[DFT-LDA] BaSrBi2O2Se3 (Cm): calculated band-gap energy = 1.21 eV
[HSE] Be2 Cl8 Rb1 Y1 (R-3): calculated band-gap energy = 5.28 eV
[DD-r²SCANH] Ru1 Te1 Ti1 (F-43m): calculated band-gap energy = 1.33 eV
[HSE] Br2 Cs5 P2 (Cmce): calculated band-gap energy = 0.60 eV
[HSE] Ni1 Ru1 Sc2 (P4/mmm), (110) slab, 6.7 Å film: calculated band-gap energy = 0.00 eV
[HSE] As1 Br5 F6 (C2/c): calculated band-gap energy = 2.68 eV
[HSE] Li2 Np1 Pb1 Se4 (P2/m): calculated band-gap energy = 1.07 eV
[HSE06+D3] CuN3 (I41/a): calculated band-gap energy = 2.70 eV [measured: band gap = 4.17 eV]
[PBEsol+DMFT] Co1 La1 (R-3m): calculated band-gap energy = 0.00 eV
[HSE] Ge2Sb2Se5 (P-3m1): calculated band-gap energy = 0.47 eV
[r²SCAN+rVV10] Br6 Ca1 K1 Tl1 (P-31c): calculated band-gap energy = 2.14 eV
[HSEsol] Ba4 Ga5 Li1 Se12 (P-421c): calculated band-gap energy = 2.90 eV
[WC] AlB2N2P (I-4m2), +3% uniaxial strain along [001]: calculated band-gap energy = 1.11 eV
[HSE] C32H36N2O4S2 (P-1): calculated band-gap energy = 2.74 eV
[HSE] barium metatantalate (BaTa2O6) (P-31m): calculated band-gap energy = 5.99 eV [measured: BaTa2O6 (orthorhombic): band gap = 4.1 eV]
[r²SCAN] Cs1 F6 K1 Pt1 (P-31c): calculated band-gap energy = 3.45 eV
[r²SCAN] Au3 Cu1 Ta8 (Pmmm): calculated band-gap energy = 0.00 eV
[HSE] Ba3 Lu2 O6 (I4/mmm): calculated band-gap energy = 3.87 eV
[DFT-LDA] Ba1 La1 Mn2 S5 (P4/mmm), +1.5% biaxial strain in the (001) plane: calculated band-gap energy = 0.00 eV
[mBEEF] LuLiO2 (P63/mmc): calculated band-gap energy = 3.76 eV
[vdW-DF] silicon monoselenide (SiSe) (P63mc): calculated band-gap energy = 0.66 eV
[r²SCAN] In3 Ru2 Sc3 (P-62m): calculated band-gap energy = 0.00 eV
[r²SCAN] Ge12 La1 Pt4 (Im-3): calculated band-gap energy = 0.00 eV [measured: band gap = 0 eV (a metal, no gap)]
[r²SCAN] As1 Lu1 Se1 (Pnma): calculated band-gap energy = 0.00 eV